LuAlBr5Cl in P1; HSE06+BSE (remark: doubtful); binding energy of the lowest direct exciton 0.996 eV; energy of the lowest bright exciton 4.056 eV; refractive index at 589 nm with excitons 2.030
MnAl2Te4 in P-42m; r²SCAN+rVV10; Neel temperature 27 K; mean field temperature 35 K; Curie Weiss temperature -53 K; magnon bandwidth 4.5 meV
Ag₃TiF₇ in R3m; r2SCAN meta-GGA; bulk over shear modulus 3.72; longitudinal sound speed 4.07 km/s; transverse sound speed 1.81 km/s; mean sound speed 2.04 km/s; Debye temperature 257 K; minimum lattice thermal conductivity 0.77 W/(m K)
Y6GeAs2Te3 in C2/m; r²SCAN+rVV10; band centre from the Fermi level (filled shells, As 4s) -11.34 eV; electrons per atom (filled shells, As 4p) 4.0; band centre from the Fermi level (filled shells, As 4p) -3.24 eV; electrons per atom (filled shells, Te 5s) 1.6; band centre from the Fermi level (filled shells, Te 5s) -12.45 eV; electrons per atom (filled shells, Te 5p) 4.6
YCuGeSe3 in Cmcm; r2SCAN meta-GGA; formation energy -0.92 eV per atom
LaZnInTe3 in Cmcm; r²SCAN+rVV10; energy above hull 107 meV/atom; cohesive energy 3.64 eV/atom; density 5.86 g/cm³; formation energy with spin-orbit coupling -0.949 eV/atom
MnFeAl₄ in P4/mmm, (001) surface plane, top layer Al, then Fe; r2SCAN meta-GGA; work function 3.34 eV
Rh₂Sn₃Ge in Fmm2; WC (remark: doubtful: it includes the strain energy of another functional's geometry); formation energy -0.40 eV per atom
In₃Ga₂Te₅ in C2/m, Sb replacing In (SbIn) (site 1 of 2), x_Sb = 16.7%; r²SCAN+SOC; density of states within about 0.4 eV of the Fermi level 0.394 states/eV per atom
WFe3 in P4/mmm; GGA-PBEsol; formation energy 0.04 eV per atom
K₂(PF₆)F₂ in C2/m; HSE06 hybrid DFT; calculated least direct gap 4.38 eV
full-Heusler TiCo₂Si; GGA-PBEsol (remark: doubtful); formation energy -0.70 eV per atom [expt.: formation enthalpy -245.6 kJ/mol (powder, 298 K, high-temperature direct synthesis calorimetry)]
ScO in P6₃/m; r2SCAN meta-GGA; quadrupole coupling size (O) 0.776 MHz; highest NQR line (O) 0.229 MHz
YIrPO in P4/nmm; r2SCAN meta-GGA; shear modulus 60.2 GPa; Young's modulus 157 GPa; Poisson ratio 0.30; density 8.73 g/cm³; hydrostatic bulk modulus 124 GPa; universal anisotropy index 1.7
Tl₃LuMg₂Cd₄Zn₆Sc₂S₁₈ in P-3m1, treated as non-magnetic; r2SCAN meta-GGA; volume 22.2 Å³ per atom
Ag₂ZrF₆ in P2₁/c; r2SCAN meta-GGA; elastic constant (C46) 0.6 GPa
YHfRu2 in Fm-3m; r2SCAN meta-GGA; plasma frequency 6.04 eV; rms Fermi velocity 7.84 ×10⁵ m/s; resistivity times mean free path 10.9 ×10⁻¹⁶ Ω m²
CaPdSb in Pnma; r²SCAN+rVV10; bulk modulus 80 GPa
Ba₂Pd₅Cu₅ in Pmmm; r2SCAN meta-GGA; reflectance (450 nm) 49 %; reflectance (550 nm) 51 %; reflectance (633 nm) 51 %; reflectance (650 nm) 52 %
Zr3RhIrAuZn3 in P-6; r2SCAN meta-GGA; mean Bader charge (Zr) 1.65 e; mean Bader charge (Rh) -1.63 e; mean Bader charge (Ir) -1.95 e; mean Bader charge (Au) -1.28 e; mean Bader charge (Zn) -0.04 e
MgZnAl2 in I4/mmm; r2SCAN meta-GGA; permittivity at 633 nm (ε1) -39; permittivity at 633 nm (ε2) 44
KTP-type RbTiO(PO₄), O self-interstitial (Oᵢ), at the allowed chemical potentials that minimize its formation energy; r²SCAN with HSE06 band edges; formation energy with Fermi level at valence band top (charge 0) 2.19 eV; formation energy with Fermi level at valence band top (charge -1) 6.30 eV; formation energy with Fermi level at valence band top (charge -2) 9.21 eV
Ba₄CuSb₃O₁₂ in Im-3m; r2SCAN meta-GGA; formation energy -2.21 eV per atom
VP₃ in Imm2; r2SCAN meta-GGA; plasma frequency 0.88 eV; rms Fermi velocity 2.73 ×10⁵ m/s; resistivity times mean free path 196 ×10⁻¹⁶ Ω m²; lowest plasma frequency 0.75 eV; highest plasma frequency 0.96 eV; resistivity times mean free path along best axis 176 ×10⁻¹⁶ Ω m²